DFT results

SCAN run on calcium carbide (CaC₂) (space group I4/mmm, #139), under 15 GPa pressure (remark: doubtful) finished: hole mass (harmonic mean over directions) = 1.982 m_e
PET-OMAD-S (machine-learned potential) run on vacancy-ordered double perovskite cesium hexachlorostannate, under 6 GPa pressure finished: mean lattice thermal conductivity at 300 K = 1.678 W/(m K), mean lattice thermal conductivity at 300 K with a single isotope of each element = 1.694 W/(m K)
PBEsol run on rutile SnO2 (space group P42/mnm), started as Pnnm finished: calculated band gap = 0.88 eV; vs lab value: band gap 3.5 eV (approximate)
r2SCAN+D4 run on O3 Sb1 Sc1 (space group R3̄, #148) finished: density = 4.41 g/cm³, energy above competing phases = 47 meV/atom
PBEsol run on Au-Pd-In compound Au₂PdIn (space group P3m1, #156) finished: lowest optical phonon at the zone centre (negative if imaginary) = 54.47 cm⁻¹, resistivity from phonons at 300 K (along c) = 11.86 μΩ cm
MEAM (force field) run on MoSi2-type Ti2Pd (space group I4/mmm), +1.5% biaxial strain in the (001) plane (remark: doubtful: it relaxed to a cell whose proportions differ from the given one's by over 8%) finished: lowest optical phonon at the zone centre (negative if imaginary) = 186.2 cm⁻¹
r2SCAN run on Na5TlO4 (space group Pmmn) finished: density = 4.07 g/cm³, energy above competing phases = 15 meV/atom, cohesive energy = 3.21 eV/atom
HSE06 run on potassium mercury sulfide (K₂HgS₂) (space group Pbcm, #57) finished: calculated band gap = 3.20 eV
r2SCAN+D4 run on C4 Cu1 N3 (space group P1̄, #2) finished: magnetic moment = 0.00 μB per atom
PBEsol run on yttrium scandium indium nitride (Y₂ScInN₄) (space group R3̄m, #166) finished: lattice constant a = 3.354 Å, lattice constant c = 32.17 Å, density = 6.255 g/cm³, mean distance to the nearest neighbour = 2.339 Å
r2SCAN run on barium calcium carbonate (BaCa(CO₃)₂) (space group P2₁/m, #11) finished: formation energy = -2.44 eV per atom
LDA run on TiAl (space group P2/m) finished: density of states within about 0.2 eV of the Fermi level = 0.723 states/eV per atom
PBEsol run on zirconium tin silicide (Zr₅Sn₃Si) (space group P6₃/mcm, #193) finished: mean linear thermal expansion at 300 K in the full quasi-harmonic approximation by PBEsol = 8.8 10⁻⁶/K, share of the other modes' expansion at 300 K that stiffening modes cancel, by PBEsol = 0.0 %
r2SCAN run on cesium cobalt iron oxide (CsCoFeO₄) (space group I4̄, #82) finished: magnetic moment = 1.43 μB per atom
HSE06 run on Ge1 I4 Tl2 (space group P6̄2m, #189) finished: calculated least direct gap = 2.44 eV
PBEsol run on magnesium silver antimonide (MgAgSb) (space group F4̄3m, #216) finished: lattice constant a = 6.473 Å, density = 6.218 g/cm³, mean distance to the nearest neighbour = 2.803 Å
r2SCAN run on Ga3 In1 N2 O3 (space group P6₃mc, #186) finished: volume = 11.5 Å³ per atom
r2SCAN run on Ac3CuGeO7 (space group P63) finished: electronic permittivity = 4.25, lowest optical vibration at Γ = 65 cm⁻¹, highest vibration at Γ, with the longitudinal shift = 763 cm⁻¹, mean frequency of the polar vibrations = 141 cm⁻¹
r2SCAN, from the Fermi surface run on YCo2Ge2 (space group I4/mmm) finished: mean plasma frequency = 3.91 eV
r2SCAN run on Ca-Pt compound CaPt₅ (space group P6/mmm, #191) finished: density of states within about 0.2 eV of the Fermi level = 0.549 states/eV per atom, Drude plasma energy (mean over directions) = 5.091 eV, Drude plasma energy (in the basal plane) = 4.703 eV, Drude plasma energy (along c) = 5.790 eV, resistivity times mean free path, ρλ (mean over directions) = 11.96 10⁻¹⁶ Ω m², resistivity times mean free path, ρλ (in the basal plane) = 14.84 10⁻¹⁶ Ω m²
r2SCAN+U run on iron titanium oxide (Fe₇TiO₁₂) (space group Cm, #8) finished: density = 4.84 g/cm³
r2SCAN run on molybdenum manganese nitride (MoMn₃N) (space group Pm3̄m, #221) finished: volume = 12.1 Å³ per atom
r2SCAN run on barium niobium oxide (Ba₄Nb₅O₁₁) (space group P4/mmm, #123) finished: magnetic moment = 0.00 μB per atom
r2SCAN run on cesium gallium oxide (CsGaO₂) (space group Ima2, #46) (remark: without LO-TO splitting) finished: highest zone-center phonon = 830 cm⁻¹
r2SCAN+rVV10 run on LaBi3S6 (space group Pmn21) (remark: without LO-TO splitting) finished: highest zone-center phonon = 308 cm⁻¹
r2SCAN run on V-Tc-Os compound V₂TcOs (space group Fm3̄m, #225) finished: largest atomic moment = 0.44 μB, magnetisation = 0.13 T, size of the spin polarisation at Fermi level = 59 %, lead of parallel spins over the best other order = 5 meV per magnetic atom
r2SCAN run on CaCuSb (space group P63/mmc) finished: shear modulus = 39 GPa, Young's modulus = 96 GPa
r2SCAN+rVV10 run on Al₂Si₂O₅(OH)₄·H₂O (space group P1, #1) finished: density = 2.35 g/cm³, energy above competing phases = 23 meV/atom, cohesive energy = 5.22 eV/atom
r2SCAN run on hafnium vanadium molybdenum carbide (HfVMoC₂) (space group R3m, #160) finished: volume = 12.0 Å³ per atom
PBEsol run on fluorite-type lanthanum dihydride (space group Fm3̄m, #225), +1% biaxial (001) strain at constant perpendicular cell length finished: density of states within about 0.2 eV of the Fermi level = 0.324 states/eV per atom, mean Fermi velocity = 4.996 10⁵ m/s, Drude plasma energy (mean over directions) = 3.877 eV, Drude plasma energy (in the basal plane) = 3.857 eV, Drude plasma energy (along c) = 3.918 eV, resistivity times mean free path, ρλ (mean over directions) = 17.06 10⁻¹⁶ Ω m²; vs lab value: LaH2 (Fm-3m): plasma energy 3.88 eV (film, ellipsometry)
r2SCAN, from the optical spectrum run on 211 MAX phase Zr₂AlC finished: plasma energy of the free electrons = 3.91 eV
r2SCAN run on H2 Mo1 P2 Ti2 (space group R3̄m, #166) finished: magnetic moment = 0.00 μB per atom